[BEEF-vdW] TiPd2Zn3 (P4mm), (110) surface, 9.0 Å film (remark: doubtful: it includes the strain energy of another functional's geometry): surface energy = 1.07 J/m2
[r2SCAN+rVV10] TlI3 (Pnma): enthalpy of formation = -0.38 eV/atom
[r2SCAN] LaNiGa(001) slab (P2_1/c), outermost layer Ni, subsurface LaGa: vacuum work function = 3.56 eV
[r2SCAN+rVV10] GaN (0001)A (P6_3mc)/GaS (0001) (P6_3/mmc) interface, coincidence cell 2: work per unit area to separate the interface into two free surfaces = 0.476 J/m2, shortest distance across the interface = 1.65 Å, interface dipole barrier = -0.164 eV
[r2SCAN] YbPd4Pt (Cmmm) (remark: doubtful: two programs disagree under PBEsol): D(E) averaged from about 0.4 eV below to about 0.4 eV above EF = 0.747 states/eV per atom
[r2SCAN] Sr3Ru2O9 (P-1): mean atomic volume = 13.9 A^3/atom
[PBEsol] Pb4MgS3Se2 (I4mm): directionally averaged hole effective mass (harmonic mean) = 0.239 m_0
[r2SCAN] ErScS3 (Pnma): single-crystal elastic constant C11 = 190 GPa, single-crystal elastic constant C12 = 58.2 GPa, single-crystal elastic constant C13 = 62.8 GPa, single-crystal elastic constant C22 = 113 GPa, single-crystal elastic constant C23 = 46.6 GPa, single-crystal elastic constant C33 = 125 GPa
[r2SCAN] TmCoSi (Pnma): Tm 5d partial density of states at the Fermi level per eV per Tm atom = 0.55, Co 3d partial density of states at the Fermi level per eV per Co atom = 0.79, Si 3p partial density of states at the Fermi level per eV per Si atom = 0.39
[r2SCAN] post-perovskite NaIrO3: single-crystal elastic constant C11 = 382 GPa, single-crystal elastic constant C12 = 49.5 GPa, single-crystal elastic constant C13 = 43.2 GPa, single-crystal elastic constant C22 = 118 GPa, single-crystal elastic constant C23 = 64.1 GPa, single-crystal elastic constant C33 = 306 GPa
[HSE06] cubic Gd2Ge2O7: calculated smallest valence-to-conduction band separation at the same k-point = 5.01 eV
[r2SCAN] CaNiRuB2 (I-4m2): NN Ni–B separation = 2.04 Å, NN Ru–B separation = 2.04 Å, NN Ca–B separation = 3.09 Å
[r2SCAN] SrRuVO6 (P3), at 600 K: ω at 50% κph accumulation (100 nm grains) = 68 1/cm, ω at 90% κph accumulation (100 nm grains) = 195 1/cm
[HSE06] orthorhombic Y2TiO5 (Pnma), Cl on O's site, site 4c at 0.49 0.25 0.11 (remark: further charges may be stable): (+/0) charge transition level above the VBM = 4.42 eV, (+/0) charge transition level below the CBM = 0.77 eV
[WC] AgAlS2 (R-3m), +1% biaxial strain in the (0001) plane: E(ε) − E(0) = 1.628 meV atom⁻¹, ⟨σ∥⟩ (tension positive) = 1.298 GPa
[r2SCAN] LaAu8Al2 (P-1): bulk modulus B = 115 GPa
[r2SCAN+rVV10] K2InTe2 (Cmc21): CIE L* = 54, CIE a* = 2, CIELAB yellow-blue coordinate b* = -4, C* = 5
[r2SCAN] Sc8IrGa2 (C2/m) (remark: metallic, and in good metals electrons carry most of the heat): bulk-to-shear modulus ratio = 2.16, vl = 5.02 km s⁻¹, sound velocity vT (shear mode) = 2.68 km s⁻¹, mean acoustic wave velocity = 3.00 km s⁻¹, characteristic Debye temperature Θ = 323 K, κ_min = 0.76 W/mK
[PBEsol] ZrNb3C3 (R3m): softest optical mode frequency at q = 0 (negative if unstable) = 78.28 1/cm
[r2SCAN] La2Pd3AgGe4 (P-4m2): shear modulus of elasticity = 42.4 GPa, Young's modulus (Y) = 113 GPa, Poisson's ratio (μ) = 0.33, ρ = 8.34 g/cm3, hydrostatic bulk modulus = 110 GPa, universal anisotropy factor AU = 0.47
[r2SCAN+D3(BJ)] Eu3Bi2S4F4 (I4/mmm), free-standing 2D crystal, 2 layers: cleaving energy = 0.69 J/m2
[r2SCAN] Gd2Zr2O7 (C2/m): bulk modulus B = 104 GPa; vs observed: Gd2Zr2O7 (Fd-3m): bulk modulus = 174 GPa (ultrasonic pulse-echo)
[r2SCAN] Cu3TaTeSe3 (R3m) (remark: signs depend on the cell's orientation): lattice-mediated part of the Pockels coefficient r33 = 0.09 pm/V, lattice-mediated part of the Pockels coefficient r13 = -0.09 pm/V, lattice-mediated part of the Pockels coefficient r51 = -0.28 pm/V, lattice-mediated part of the Pockels coefficient r22 = -0.07 pm/V
[r2SCAN] Ni6GaSi (Fm-3m): maximum local magnetic moment = 0.26 Bohr magnetons, μ_0M_s = 0.17 T, modulus of the electron spin polarization P(EF) = 70 %, energy by which FM order is favored over the best competing order = 10 meV per magnetic atom